First-principles data

Within r2SCAN, MnSbO2I [P21/m] (remark: not the ground state) is found to have a volume of 21.8 Å³/atom.
UB2 [P6/mmm] was studied in AM05, where its volume equals 10.7 Å³/atom. When UB2 (P6/mmm) is measured, the volume is 11.28 Å³/atom (diffraction).
Within r2SCAN+rVV10, triclinic AgRuCl₄ [P-1] is found to have a volume of 22.3 Å³/atom.
tetragonal Pt₂NiAl [P4/mmm] was studied in PBEsol, where its volume equals 13.3 Å³/atom.
Within PBEsol, cubic Cs₂AgBiBr₆ [Fm-3m] (at 4.5 GPa) is found to have a volume of 31.0 Å³/atom.
Within MS2, Pb2MnO4 [P-421c] is found to have a volume of 15.0 Å³/atom. In the lab, it shows a volume of 14.98 Å³/atom (diffraction).
Ag2CdZnF8 [P-1] was studied in r2SCAN, where its volume equals 14.1 Å³/atom.
delafossite YCuO₂ [R-3m] was studied in vdW-DF3-opt1, where its volume equals 15.1 Å³/atom.
Within r2SCAN, orthorhombic TaTi₃Si₂Ge₂ [Pmmm] is found to have a volume of 15.5 Å³/atom.
pyrite-type PtP₂ [Pa-3] was studied in PET-OMat-S (machine-learned potential), where its volume equals 15.8 Å³/atom. As measured, PtP2 (Pa-3) has a volume of 15.40 Å³/atom (diffraction).
Within HSE06, monoclinic La₂Hf₂O₇ [C2/m] is found to have a volume of 17.9 Å³/atom.
Cd6S2SeTe3 [P3m1] (-1.6% biaxial strain in the (10-10) plane) was studied in PET-MAD-S 1.6+D3(BJ) (machine-learned potential), where its volume equals 29.7 Å³/atom.
orthorhombic Na₃Br₂Cl [Cmcm] was studied in SevenNet-l3i5 (machine-learned potential), where its volume equals 26.3 Å³/atom.
chalcopyrite CdGeP₂ (+0.8% biaxial strain in the (110) plane) was studied in r2SCAN, where its volume equals 22.7 Å³/atom. When unstrained CdGeP2 (I-42d) is measured, the volume is 22.15 Å³/atom (diffraction).
Within N12, monoclinic Cu₄SnGeS₆ [Cm] (+3% biaxial strain in the (100) plane) is found to have a volume of 19.6 Å³/atom.
Within PET-OMat-S (machine-learned potential), CrSnO2 [P63/mmc] (+0.75% biaxial strain in the (11-20) plane) is found to have a volume of 14.1 Å³/atom.